{"formula": "tetragonal Al2Ru2TaGe", "sg": "I4/mmm, No. 139", "xc": "DFT-HSE06", "volume per atom [Å3/atom]": 14}
{"formula": "orthorhombic Sn2IrSc", "sg": "Cmcm, No. 63", "xc": "DFT-r2SCAN", "average Bader charge of Sc [e]": 1.57, "average Bader charge of Ir [e]": -1.71, "average Bader charge of Sn [e]": 0.07}
{"formula": "tetragonal Ti5Se4", "sg": "I4/m, No. 87", "case": "(101) surface plane, thickness t = 9.7 Å", "xc": "r2SCAN+D3(BJ)-ATM", "E_surf [J m⁻²]": 1.7}
{"formula": "hexagonal Ba3Na3AsSb2", "sg": "P-62m, No. 189", "xc": "MS1", "E_f [eV atom⁻¹]": -0.9}
{"formula": "monoclinic Au2GeV2Se4", "sg": "P2_1/c, No. 14", "xc": "r2SCAN+rVV10", "E_coh [eV atom⁻¹]": 4.11, "density ρ [g/cm³]": 8.39, "formation enthalpy with spin-orbit coupling [eV atom⁻¹]": -0.515}
{"formula": "cubic TlSbO3", "sg": "P2_13, No. 198", "xc": "a learned potential, on a structure that the potential relaxed and DFT didn't", "V_MLIP (MLIP-relaxed geometry, not DFT-relaxed) [Å3/atom]": 14.38, "energy of formation ΔE_f from a machine-learned interatomic potential at the geometry optimized with that potential rather than DFT [eV atom⁻¹]": -1.380, "energy relative to competing phases from a machine-learning potential, on a geometry optimized with the potential but not with DFT [meV per atom]": 45, "experiment": "TlSbO3 (P6322): volume = 17.40 Å³/atom (diffraction)"}
{"formula": "triclinic K3As4OBr2Cl4F7", "sg": "P1, No. 1", "xc": "DFT-HSE06", "optical permittivity ε_opt": 2.41, "lowest Γ-point optical vibrational wavenumber [cm-1]": 22, "highest phonon frequency at Γ with the non-analytical term correction [cm-1]": 801}
{"formula": "Ca2La2Ag2SeS5", "sg": "Cm", "xc": "DFT-PBEsol", "calculated minimum direct energy gap [eV]": 0.798}
{"formula": "Bi2Sn2O7", "sg": "C2/m", "xc": "DFT-r2SCAN", "volume per atom [Å3/atom]": 17}
{"formula": "Sr2NiNbO6", "sg": "I4/m", "xc": "DFT-r2SCAN", "B_0 [GPa]": 166}
{"formula": "monoclinic SrNa2I2Br2", "sg": "C2/m, No. 12", "xc": "r2SCAN+rVV10", "electron effective mass along b [mₑ]": 0.32, "effective electron mass at 7° to the a direction [mₑ]": 0.34, "m_e* (7° from c*) [mₑ]": 0.35}
{"formula": "SbTe2", "sg": "P-3m1", "xc": "optB86b-vdW", "exfoliation energy [meV/Å²]": 27.5}
{"formula": "trigonal Se", "sg": "P3121", "case": "interstitial H", "xc": "r2SCAN+rVV10 with HSE06 band edges", "(+1/0) charge transition level above the VBM [eV]": 0.67, "(+1/0) charge transition level below the CBM [eV]": 0.90, "(0/-1) charge transition level above the VBM [eV]": 0.77, "(0/-1) charge transition level below the CBM [eV]": 0.80}
{"formula": "U2V2O11", "sg": "P21/c", "xc": "DFT-r2SCAN", "magnetic moment [Bohr magnetons per atom]": 0.0}
{"formula": "tetragonal yttrium niobate", "sg": "I4_1/amd, No. 141", "xc": "DFT-HSE06", "calculated band gap [eV]": 5.7, "experiment": "YNbO4 (monoclinic fergusonite, C2/c): band gap = 4.55 eV (powder, UV-vis diffuse reflectance)"}
{"formula": "monoclinic W3Ca2O8", "sg": "Cm, No. 8", "xc": "r2SCAN+U", "calculated smallest direct band-gap energy E_g,dir [eV]": 1.97}